1. TiMnAl6 (No. 123): DFT (r2SCAN) max. atomic-sphere spin moment ms 2.67 μB
2. C14H12F2MnO6 (P21/c): r2SCAN+rVV10 max. atomic-sphere spin moment ms 4.19 μB, avg. spin splitting (VBM − 1 eV to VBM) 0.005 eV, avg. spin splitting (CBM to CBM + 1 eV) 0.010 eV
3. K2Co3O6 (No. 5): r2SCAN+U max. atomic-sphere spin moment ms 1.08 μB
4. manganese titanate (No. 2): r2SCAN+U max. atomic-sphere spin moment ms 4.10 μB [measured: MnTiO3 (R-3): ordered moment = 4.55 μB (powder, for Mn, 4.2 K, neutron diffraction)]
5. Rb3Mg2USe6 (No. 12): r2SCAN+rVV10 max. atomic-sphere spin moment ms 1.36 μB
6. Nb2CoAu (No. 123): DFT (r2SCAN) max. atomic-sphere spin moment ms 1.53 μB
7. Ba3PdTe2O9 (No. 164): DFT (r2SCAN) max. atomic-sphere spin moment ms 0.96 μB
8. Fe2IrPd (No. 123): DFT (r2SCAN) max. atomic-sphere spin moment ms 3.29 μB